First-principles data

## Cu<sub>3</sub>TaTe<sub>4</sub> (space group #215), N<sub>Te</sub>, defect formation energy minimized over growth conditions
r2SCAN+rVV10 with HSE06 band edges results
formation energy at the VBM for charge state 0: 2.75 eV
formation energy at the VBM for charge state -1: 2.94 eV

## BaAu<sub>6</sub>Sn<sub>2</sub> (space group #123)
r²SCAN results
N(E<sub>F</sub>) with SOC: 0.27 per eV per atom

## Mo<sub>2</sub>Se<sub>3</sub>Te (space group #10), sheet, 1L
HSE12s results
calculated lowest direct band-gap energy E<sub>dir</sub>: 1.785 eV
experiment: Mo2Se3Te (alloy, P63/mmc): optical gap 1.42 eV (1 layer, photoluminescence peak)

## MgZrSe<sub>3</sub> (space group #11), at a temperature of 300 K
r2SCAN+rVV10 results
lattice thermal conductivity along the a axis within a single 100 nm grain: 1.0 W/m-K
lattice contribution to the thermal conductivity along b within one grain of size 100 nm: 2.7 W/m-K
κ<sub>L</sub> ∥ c (within one 100 nm grain): 1.5 W/m-K

## ZrNi<sub>5</sub> (space group #65), -0.8% strain applied along the [010] axis
HSE results
softest optical mode frequency at q = 0 (negative if unstable): 131.4 cm⁻¹

## Sr(NH<sub>2</sub>)<sub>2</sub> (space group #14)
r²SCAN results
average partial charge on strontium by Bader partitioning: 1.59 e
average partial charge on nitrogen by Bader partitioning: -1.39 e
average partial charge on hydrogen by Bader partitioning: 0.29 e

## amorphous Si66Mg18La16 oxide
a learned potential results
ρ: 3.096 g/cm^3
number density (ρ<sub>N</sub>): 70.010 atoms/nm³
mean coordination of the cations: 4.585

## Na<sub>3</sub>SbO<sub>4</sub> (space group #13), at a temperature of 600 K
r²SCAN results
κ<sub>L</sub>,a: 1.8 W/m-K
b-direction phonon thermal conductivity k<sub>ph</sub>: 1.5 W/m-K
LTC along the c-axis: 2.1 W/m-K

## NaGe3P3 (space group Pmc21), electrons
HSE06+SOC results
(S²σ/τ)_max at room temperature subject to abs(S) ≥ 100 μV/K: 2.4 ×10¹⁰ W/(m K² s)

## AuGeP (space group #5), electrons
r2SCAN+SOC results
remark: The undoped crystal's own electrons and holes change the coefficient by 10 μV/K or more up to 10¹⁸ per cm³ at 600 K and up to 10¹⁹ at 900 K, and the second set's often at heavier doping and lower temperature too. Those values, of which some even have their sign reversed, hang on the gap, and on giving electrons and holes the same relaxation time. r2SCAN usually makes a gap too narrow. HSE06 gives these bands a gap of 0.57 eV
(S²σ/τ)_max at room temperature subject to abs(S) ≥ 100 μV/K: 5.8 ×10¹⁰ W/(m K² s)
(S²σ/τ)_max at T = 600 K subject to abs(S) ≥ 100 μV/K: 51 ×10¹⁰ W/(m K² s)

## ZnMn<sub>2</sub>TiO<sub>6</sub> (space group #146), (0001) biaxial strain, ε<sub>∥</sub> = +1.5%, ε<sub>⊥</sub> = 0
r2SCAN+rVV10 results
electron effective mass m*: 2.32 m₀

## C<sub>7</sub>H<sub>8</sub>N<sub>2</sub>OS (space group #14)
r2SCAN+rVV10 results
principal EFG component V<sub>zz</sub> at the O site: -13.7 ×10²¹ V/m²
asymmetry parameter of the electric field gradient at O: 0.28
modulus of the oxygen nuclear quadrupole coupling e²Qq/h: 8.51 MHz
max. NQR freq. (O): 2.52 MHz
principal EFG component V<sub>zz</sub> at the S site: 16.7 ×10²¹ V/m²
asymmetry parameter of the electric field gradient at S: 0.54